[HISS] La4Sc, (110) surface slab, around 8 Å thick, {100} surface in the parent cubic setting: work function = 2.84 eV
[r2SCAN and r2SCAN+rVV10] cadmium telluride (remark: signs depend on the cell's orientation): electrons' part of the Pockels coefficient (r41) = -4.96 pm/V
[MEAM (force field)] Si7C in P-4m2, -0.5% biaxial strain in the (001) plane: energy relative to the unstrained cell = 0.496 meV/atom, mean in-plane stress, positive in tension = -0.903 GPa
[r²SCAN] Mg10Ag3Au3 in P-62m, No. 189: mean Bader charge (Mg) = 1.50 e, mean Bader charge (Ag) = -2.25 e, mean Bader charge (Au) = -2.75 e
[HSE] KBaTiF6 in C2/c, No. 15: calculated least direct gap = 3.31 eV
[r2SCAN+rVV10] TiSiTe in P4/nmm, No. 129: elastic constant (C11) = 200 GPa, elastic constant (C12) = 49.8 GPa, elastic constant (C13) = 27.8 GPa, elastic constant (C33) = 39.3 GPa, elastic constant (C44) = 26.6 GPa, elastic constant (C66) = 85.0 GPa
[r2SCAN+rVV10] C28H24CoN18 in P-1, No. 2: mean Bader charge (Co) = 1.41 e, mean Bader charge (C) = 0.59 e, mean Bader charge (N) = -1.13 e, mean Bader charge (H) = 0.10 e
[r²SCAN] SrGeP2O8 in C2/m, No. 12 (remark: without LO-TO splitting): highest zone-center phonon = 1208 cm-1
[r2SCAN+rVV10 with HSE06 band edges] Na4HgP2 in R-3m, No. 166, C_{P} center: zero phonon line (electron capture at charge 0) = 0.44 eV, relaxation energy (electron capture at charge 0) = 0.28 eV, mean phonon energy (electron capture at charge 0) = 28 meV, lower bound on the Huang Rhys factor (electron capture at charge 0) = 10.1, classical barrier to nonradiative capture (electron capture at charge 0) = 0.02 eV
[r2SCAN+rVV10] RbSnBr2Cl in I4/mcm, No. 140: electron density of states mass = 1.3 m_e, effective density of conduction states at 300 K = 3.9e+19 per cm³, distance to the next conduction band = 0.00 eV, hole mass = 0.14 m_e, hole density of states mass = 0.13 m_e, effective density of valence states at 300 K = 1.1e+18 per cm³
[r²SCAN] Nb6AlTe in Pm-3: field gradient Vzz (Nb) = -9.23 ×10²¹ V/m², field gradient's asymmetry (Nb) = 0.53, quadrupole coupling size (Nb) = 71.4 MHz, highest NQR line (Nb) = 11.6 MHz, field gradient Vzz (Al) = 0.00 ×10²¹ V/m², field gradient Vzz (Te) = 0.00 ×10²¹ V/m²
[r2SCAN+rVV10] La6AgTe5 in C2/m, No. 12: states at the Fermi level per eV per atom of its element (Ag 4d) = 0.037, states at the Fermi level per eV per atom of its element (La 5d) = 0.82, states at the Fermi level per eV per atom of its element (La 4f) = 0.14, states at the Fermi level per eV per atom of its element (Te 5s) = 0.006, states at the Fermi level per eV per atom of its element (Te 5p) = 0.078
[HSE] RbBaAs in F-43m, No. 216, at the lattice parameters of RbBaP: calculated band gap = 1.52 eV
[r2SCAN+D3] antiferroelectric orthorhombic lead hafnate: lattice constant a = 5.844 Å, lattice constant b = 11.708 Å, lattice constant c = 8.160 Å [measured: a = 5.858, b = 11.722, c = 8.225 Å (diffraction, on the paper's own axes)]
[r²SCAN] La2MgIr3Al4 in P-4m2, No. 115: quadrupole coupling size (Mg) = 2.11 MHz, highest NQR line (Mg) = 0.633 MHz
[r²SCAN] Na2Li2SrP2 in R-3m, No. 166: electron effective mass = 0.42 m_e
[HSE] La2NiPt3Sb4 in P-4m2: calculated band gap with spin-orbit coupling = 0.00 eV
[r2SCAN+rVV10] amorphous Ti57Ge35Ta8 oxide (remark: a learned potential made the glass): density = 4.298 g/cm³, Young's modulus = 90.772 GPa, mean coordination of the cations = 4.985, mean bond length = 1.873 Å, formation energy = -2.704 eV/atom
[HSE] Al2(CN2)3(10-11) slab in R-3c, No. 167, N-terminated, with CN beneath, from the bulk band edges: surface ionization energy = 8.29 eV
[r²SCAN] TaCo2Ni in R-3m: magnetic moment = 0.24 μB/atom
[r2SCAN+rVV10] CrB-type ZrAl in Cmcm: formation energy = -0.52 eV/atom [measured: formation enthalpy -85 kJ/mol]
[r²SCAN] Ti2GaAl6 in C2/m, No. 12: mean Bader charge (Ti) = 0.95 e, mean Bader charge (Ga) = -1.01 e, mean Bader charge (Al) = -0.15 e
[r2SCAN+rVV10] NaHoCdCl6 in P-31c, No. 163: electron density of states mass = 0.74 m_e, effective density of conduction states at 300 K = 1.6e+19 per cm³, distance to the next conduction band = 0.06 eV, hole mass = 7.9 m_e, hole density of states mass = 16 m_e, effective density of valence states at 300 K = 1.6e+21 per cm³
[r²SCAN] WNi2Zn in P4/mmm, No. 123: states at the Fermi level per eV per atom of its element (W 5d) = 0.87, states at the Fermi level per eV per atom of its element (Ni 3d) = 0.62, states at the Fermi level per eV per atom of its element (Zn 3d) = 0.009